DFT results

Compound  Symmetry  Functional  Volume per atom [Å^3/atom]  observed
RbAu(SeO₄)₂  P1̄  r2SCAN  16  RbAu(SeO4)2 (C2/m): volume = 15.55 Å³/atom (diffraction)